First-principles data

Crystal, Space group, Case, lab value, Method, Remark, Enthalpy of formation [eV/atom]
Ta3TiC4, P4/mmm, -, -, PBEsol, -, -0.78
triclinic Li2Cd3B2S7, "P1, #1", -, -, r2SCAN, -, -0.82
Pb2SnSSe2, I4mm, -, -, PBEsol, -, -0.51
monoclinic chromium phosphide (CrP2), "C2/m, #12", -, -, r2SCAN+rVV10, -, -0.39
hexagonal niobium molybdenum nitride (Nb3MoN4), "P-6m2, #187", -, -, r2SCAN, -, -1.03
rhombohedral intermetallic GdPd2Cd6, "R-3, #148", -, -, PBE, -, -0.23
orthorhombic thallium yttrium fluoride (TlY2F7), "Cmmm, #65", -, -, r2SCAN0, -, -4.05
monoclinic bismuth niobium oxide (BiNbO4), "C2, #5", -, -, r2SCAN, -, -2.21
rhombohedral intermetallic La3Rh2, "R-3, #148", -, -, r2SCAN, -, -0.70
Hg2ZnTe3, P3m1, -, -, LDA, -, -0.22
Ba3Mg4Ge4, I4/mmm, -, -, r2SCAN, -, -0.60
tetragonal lanthanum cobalt silicide (LaCoSi3), "I4mm, #107", -, -, r2SCAN, -, -0.62
double perovskite Sr2AlTaO6, Fm-3m, no spin, -, PBE, -, -3.06
monoclinic sodium chromium oxide (NaCr2O4), "C2/m, #12", -, -, r2SCAN, -, -2.22
trigonal HfSeTe, "P3m1, #156", -, -, PBE+D3(BJ), -, -1.07
tetragonal CrTcSbO6, "P4_2nm, #102", -, -, r2SCAN+U, -, -1.92
rocksalt ZrN, "Fm-3m, #225", -, "formation enthalpy -365.3 kJ/mol (298 K, NIST-JANAF thermochemical tables)", r2SCAN, -, -1.94
TaRuRhAl, P4mm, -, -, LDA, doubtful: it includes the strain energy of another functional's geometry, -0.67
Heusler GdPd2Sb, -, -, -, r2SCAN, -, -0.86
cubic intermetallic V2MoFe2Be18, "Fd-3m, #227", -, -, r2SCAN, -, -0.02
orthorhombic OsAsP, "Pmn2_1, #31", -, -, r2SCAN+rVV10, -, -0.45
hexagonal BaScGeH, "P-6m2, #187", -, -, PBEsol+SOC, doubtful: it includes the strain energy of another functional's geometry, -0.61
monoclinic rubidium thallium selenide (RbTlSe), "P2_1/m, #11", -, -, r2SCAN+rVV10, -, -0.87
tetragonal AlGa2N2P, "I-4m2, #119", -, -, r2SCAN, -, -0.73
orthorhombic intermetallic ScNiGa2, "Cmcm, #63", -, -, r2SCAN, -, -0.69
rhombohedral PbTeO3, "R3m, #160", -, -, r2SCAN, -, -1.15
monoclinic lithium nickel titanium oxide (Li4Ni3Ti2O9), "C2/m, #12", -, -, r2SCAN+U, -, -2.31
InAlNSb, R3m, -, -, PET-OMat-S (machine-learned potential), -, -0.02
orthorhombic sodium copper aluminum phosphide (Na2CuAlP2), "Ibam, #72", -, -, r2SCAN+rVV10, -, -0.57
NaIr(HF2)2F2, C2/m, -, -, r2SCAN, -, -1.84
triclinic Na2(NO3)(OH), "P1, #1", -, -, r2SCAN+rVV10, -, -1.16
orthorhombic HgIF, "I2_12_12_1, #24", -, -, HSE06+D3, -, -0.85